First-principles data

According to TPSS, orthorhombic Pd1 Se3 Sr2 in Immm has an average volume per atom of 27.4 Å³ per atom.

At the HSE06+D3 level, orthorhombic Bi2Se3 (bismuth triselenide) in Pnma shows a theoretical E_g (direct) of 1.55 eV, a theoretical density of 8.15 g cm⁻³ and a decomposition energy (negative if stable) of -60 meV atom⁻¹. In the lab, Bi2Se3 (R-3m) shows a density of 7.51 g/cm³ (298 K). In the lab, Bi2Se3 (tetradymite, R-3m) shows a band gap of 0.27 eV (298 K).

According to r²SCAN, hexagonal ZrTe (zirconium monotelluride) in P-6m2 (remark: doubtful) has an average DOS within approximately ±0.2 eV of the Fermi level of 0.128 states/eV per atom.

At the r²SCAN level, hexagonal Al3 Ir1 Si2 Th3 in P-62m shows an average volume per atom of 21.1 Å³ per atom.

According to LDA, monoclinic Cd3 Hg1 Mg2 Te6 in Cm has a theoretical band gap of 0.70 eV.

At the r²SCAN level, trigonal C1 Mo1 V1 in P3m1 (on the lattice of TaVC) shows an orientationally averaged ρλ figure of merit of 9.697 10⁻¹⁶ Ω m², an ab-plane ρ × λ of 10.62 10⁻¹⁶ Ω m², a ρ × λ parallel to the c axis of 8.266 10⁻¹⁶ Ω m², a ν (Hill average) of 0.219, a v_L (polycrystal) of 7.070 km s⁻¹ and a transverse acoustic velocity v_T in polycrystalline form of 4.242 km s⁻¹.

According to r²SCAN, tetragonal Cu1 K1 Te2 Zn1 in I-4m2 has an average volume per atom of 27.3 Å³ per atom.

At the PBEsol level, chalcopyrite silver indium telluride (remark: doubtful: differences from other cells or methods may come from unequal k-meshes, smearings or other settings) shows a mean linear expansion coefficient α at 300 K of 5.145 10⁻⁶/K and a mean Gruneisen parameter ⟨γ⟩ (300 K) of 0.562. In the lab, AgInTe2 (I-42d) shows a linear thermal expansion coefficient of 5.5 10⁻⁶/K.

According to r²SCAN, hexagonal Ni2 Pt1 Rh1 Si2 in P-62m has a theoretical density of 10.61 g cm⁻³, a cohesive energy of 5.60 eV per atom and a D(E_F) of 0.40 per eV per atom.

At the HSE06 level, a (11-20) film of TaN (about 10 Å thick, with Nb for the outermost Ta) shows a theoretical band gap of 0.00 eV.

According to r²SCAN, rhombohedral Cs2 O9 Os2 in R-3m has a net spin moment of 0.00 μB/atom.

According to LDA, WC-type molybdenum phosphide (+1.5% uniaxial strain along [1-100]) has an average volume per atom of 14.1 Å³ per atom. Experiment gives unstrained MoP (P-6m2) a volume of 14.35 Å³/atom (diffraction).

According to HSE06, SiAsH in R3 has a theoretical band gap of 3.02 eV.

According to r2SCAN+U, tetragonal F4 Hg1 Mo1 Na2 in I4/m has a theoretical density of 4.59 g cm⁻³ and a decomposition energy (negative if stable) of 192 meV atom⁻¹.

According to PBE, orthorhombic K1 Tl2 in Imma has a theoretical density of 6.76 g cm⁻³, a decomposition energy (negative if stable) of -3 meV atom⁻¹, a cohesive energy of 1.74 eV per atom and a D(E_F) of 0.72 per eV per atom.

At the PBE level, cubic As4 Pt3 Th3 in I-43d shows a theoretical density of 11.86 g cm⁻³, a decomposition energy (negative if stable) of -53 meV atom⁻¹ and a cohesive energy of 5.91 eV per atom.

According to r²SCAN, orthorhombic Ca19 Cr1 S20 in Aem2 (remark: the magnetic order is undecided) has a maximum on-site magnetic moment of 3.58 μ_B and a saturation magnetic polarisation J_s of 0.05 T.

At the PBEsol+DMFT at 600 K level, rhombohedral CrCl3 in R-3 shows a magnetic-ion character at the poorer band edge in DMFT, set to 0 if gapless or if a wide band determines the gap of 66 % and an average long-lived magnetic moment of the Cr atoms from DMFT of 3.0 μ_B.

At the r2SCAN+rVV10 level, rhombohedral K1 Sc1 Se2 in R-3m shows a theoretical band gap of 1.70 eV.

At the r2SCAN+rVV10 level, tetragonal As1 Ca1 Cs1 in P4/nmm shows a net spin moment of 0.00 μB/atom.

According to r2SCAN, from the optical spectrum, cubic Ge3 Li7 Zn5 in P-43m has a Drude plasma frequency of 4.89 eV.

At the r2SCAN+rVV10 level, 3R-Nb2CS2 shows a highest nuclear quadrupole resonance frequency of ⁹³Nb of 3.81 MHz.

According to PBEsol, BeTe in F-43m (at 6 GPa) has a relative permittivity ε_r (electronic contribution, averaged over directions) of 7.822, an orientationally averaged refractive index in the long-wavelength limit of 2.797 and a Δn (n_e − n_o) of 0.000. As measured, BeTe (F-43m) at ambient pressure has a refractive index of 2.65 (at 589 nm). As measured, BeTe (zinc blende, F-43m) at ambient pressure has an electronic permittivity of 7 (298 K, infrared reflection).

At the PBE level, orthorhombic B6 Ni1 Sc2 in Cmmm shows a theoretical density of 4.26 g cm⁻³, a decomposition energy (negative if stable) of 23 meV atom⁻¹, a cohesive energy of 6.25 eV per atom and a D(E_F) of 0.37 per eV per atom.